First-principles data

Task: estimate the HSE06 result for PPdTe (space group Pbcn).
Answer: computed band gap energy E_g of the free-standing monolayer 1.52 eV

Q: What does HISS give for 3R-CuInO2 (+1.5% uniaxial strain along [11-20], other dimensions held) (remark: without LO-TO splitting)?
A: The highest-frequency Γ mode without LO–TO splitting is 694 cm⁻¹.
As measured, unstrained CuInO2 (3-layer polytype, R-3m) has a highest zone-centre phonon of 678 cm⁻¹ (powder, Raman).

Task: estimate the r2SCAN result for Ba2SrSbO6 (space group Fm-3m).
Answer: imaginary part of the interband dielectric function at 0.5 eV 5.4, imaginary part of the interband dielectric function at 0.75 eV 2.8, imaginary part of the interband dielectric function at 1 eV 1.4, imaginary part of the interband dielectric function at 1.25 eV 0.49, imaginary part of the interband dielectric function at 1.5 eV 0.04 and imaginary part of the interband dielectric function at 2 eV 0.24

Task: estimate the r²SCAN+rVV10 result for silicon oxynitride glass (N/(N+O) = 0.26) (remark: a learned potential made the glass; the cells have voids).
Answer: phonon heat capacity C_v(500 K) in the harmonic approximation 0.965 J/g·K and phonon heat capacity C_v(600 K) in the harmonic approximation 1.03 J/g·K

Q: What does r²SCAN+U give for MoO6TiZr (space group Pc)?
A: The rms displacement of Zr along the a axis at 298 K is 0.072 angstrom, the root mean square displacement (RMSD) of Zr along the crystallographic b axis at 298 K is 0.072 angstrom, the root-mean-square displacement of zirconium along the c axis at 298 K is 0.063 angstrom, the rms displacement of Ti along the a axis at 298 K is 0.070 angstrom, the root mean square displacement (RMSD) of Ti along the crystallographic b axis at 298 K is 0.070 angstrom and the root-mean-square displacement of titanium along the c axis at 298 K is 0.064 angstrom.

Q: What does HSE06 + SOC give for holes in Li4Ca2MgSi2N6 (space group C2/m)?
A: The Seebeck coefficient (1e+18 cm⁻³ doping, 300 K) is 682 μV K⁻¹, the Seebeck coefficient (1e+19 cm⁻³ doping, 300 K) is 484 μV K⁻¹, the Seebeck coefficient (1e+20 cm⁻³ doping, 300 K) is 292 μV K⁻¹ and the Seebeck coefficient (1e+21 cm⁻³ doping, 300 K) is 126 μV K⁻¹.

Task: estimate the r2SCAN result for Lu3Y13O24 (space group C2).
Answer: Lu 5d orbital occupancy per atom 1.2, normalized first moment of the occupied Lu 5d projected density of states about the VBM -2.11 eV, Lu 4f orbital occupancy per atom 14, normalized first moment of the occupied Lu 4f projected density of states about the VBM -1.37 eV, Y 4d orbital occupancy per atom 1.2 and normalized first moment of the occupied Y 4d projected density of states about the VBM -2.11 eV

Q: What does r²SCAN+rVV10 give for S4Sb2Sr3Te2 (space group R-3m)?
A: The m_n* parallel to the (001) plane is 0.18 m0 and the effective mass of electrons along the crystallographic c axis is 4.5 m0.